Calculated properties

* Rh4Pt5Zn in P4/mmm, (101) surface, 8.1 Å film: HSE06 (remark: doubtful: it includes the strain energy of another functional's geometry) surface energy γ 2.15 J/m^2
* La₁₁Mn₃C₁₈ in R3̄, (112̄0) slab, terminated by a half-occupied layer of La over 3 C: r2SCAN WF 2.35 eV
* ferropseudobrookite (iron dititanate), (001) slab, thickness t = 10.0 Å: HSE06 net magnetic moment μ 0.50 μ_B/atom
* Sr₃Cu₂O₅ in Immm, (001) slab, terminated by O over Sr: r2SCAN vertical relaxation of surface oxygen (negative towards the centre of the slab) -0.01 Å
* PuCuPO in P4/nmm: r2SCAN abs(m_spin) on Pu (SOC) 3.74 μB, total spin magnetic moment with spin-orbit coupling 4.01 μB per formula unit
* ferroelectric lithium tantalate in R3c, O-site Cl, under the most favorable growth conditions for the defect: r2SCAN with HSE06 band edges (remark: further charges may be stable) formation energy at the VBM for charge state +1 -2.15 eV, formation energy at the VBM for charge state 0 2.70 eV
* AlTa₈IO₂₅ in I4̄, (120) slab: r2SCAN surface energy γ 1.13 J/m^2
* La₂FeAlO₆ in I4/m, biaxially strained by +3% in the (001) plane: SevenNet-0 (machine-learned potential) (remark: not the ground state) lowest ω_opt(Γ) (< 0 if imaginary) -124.2 1/cm
* Mg2AuGe in P4/mmm: r2SCAN hyperbolic bandwidth 0.00 eV, absorptive part ε_2 of the interband dielectric function averaged from 800 to 2500 nm 32
* R32 Ni3Se2(01-12) on R-3m B(11-20): r2SCAN+rVV10 (remark: this method failed a lab check: work of separation) interface separation energy 2.41 J/m^2
* Zn₃₀PtTe₂₄S₅ in C2: HSEsol volume 26.1 Å³/atom
* Y6Ge2SiSe3 in C2/m: r2SCAN+rVV10 bare intraband plasma frequency ħω_p 2.16 eV, minimum Drude plasma frequency over polarization directions 1.93 eV, lowest-energy plasmon 15.68 eV, solar absorptance of an opaque sample 61 %, fraction of daylight transmitted by a 10-nm-thick film 44 %, hyperbolic bandwidth 0.00 eV
* Rb₂PbO₂ in P1̄: r2SCAN+rVV10 shifted to the HSE06 gap refractive index at 589 nm in a direction 34° from the b axis 2.01, refractive index at 589 nm at 50° to the c axis 2.03, principal refractive index at 589 nm (28° from a) 2.10
* hexagonal diamond Si in P63/mmc, +2% biaxial strain in the (11-20) plane: PBEsol (remark: without LO-TO splitting) ω_max(Γ) 493 1/cm [experiment: unstrained Si (4-layer polytype, P63/mmc): highest zone-centre phonon = 516 cm⁻¹ (powder, Raman at room temperature)]
* C (carbon) in Fd3̄m, complex formed by Be on a lattice site and N on a lattice site: HSE06 defect magnetic moment μ in the q = +1 state 2 μB, defect magnetic moment μ in the q = 0 state 1 μB, defect magnetic moment μ in the q = -1 state 0 μB
* Sr3CaMn2O8 in P4mm, at 300 K: r2SCAN+U lattice thermal conductivity κ_L in the a direction 5.2 W/mK, b-axis lattice thermal conductivity 5.2 W/mK, lattice thermal conductivity along the c axis 2.7 W/mK
* CuAlSnS₄ in Imma: r2SCAN + SOC (remark: The undoped crystal's own electrons and holes change the coefficient by 10 μV/K or more up to 10¹⁸ per cm³ at 600 K and up to 10¹⁹ at 900 K, and the second set's often at heavier doping and lower temperature too. Those values, of which some even have their sign reversed, hang on the gap, and on giving electrons and holes the same relaxation time. r2SCAN usually makes a gap too narrow. HSE06 gives these bands a gap of 1.46 eV) undoped Seebeck coefficient at 600 K -182 μV/K, undoped Seebeck coefficient at 900 K -192 μV/K
* CdGa₂Se₂S₂ in C2: r2SCAN+rVV10 m_e* (DOS) 0.21 m0, effective density of states in the conduction band at 300 K 2.3e+18 cm^-3, gap to the next-higher conduction band 1.15 eV, effective hole mass 0.88 m0, valence band DOS mass 0.96 m0, effective density of states for holes at T = 300 K 2.4e+19 cm^-3
* In₄Al₃P₆As in R3m: r2SCAN CBM effective mass 0.39 m0
* Ba₃MgSb₂O₉ in P3̄m1, 600 K: r2SCAN phononic part of the thermal conductivity 2.9 W/mK, isotopically pure lattice thermal conductivity 2.9 W/mK, polycrystalline lattice thermal conductivity (100 nm grain size) 2.3 W/mK, thermal diffusivity due to phonons 1.0 mm²/s, volumetric specific heat at constant volume 2.86 MJ/(m³ K), heat-capacity-weighted relative anharmonic linewidth (% of phonon frequency) 4.6
* MnIBr in P2₁/c: r2SCAN+U+rVV10 layer exfoliation energy 11.9 meV/Å^2, exfoliation energy 55 meV/atom, ionization potential of the 2D sheet 6.41 eV
* Ca₆MgNi in R3̄m: r2SCAN hyperbolic bandwidth 0.00 eV, absorptive part ε_2 of the interband dielectric function averaged from 800 to 2500 nm 35
* Ba4RhIn in C2/c: r2SCAN mean atoms-in-molecules (AIM) charge on Ba 0.90 e, mean atoms-in-molecules (AIM) charge on Rh -1.57 e, mean atoms-in-molecules (AIM) charge on In -2.05 e
* rock-salt ScS in Fm-3m, (111) surface, ending in half a plane of Sc over S: r2SCAN WF 3.19 eV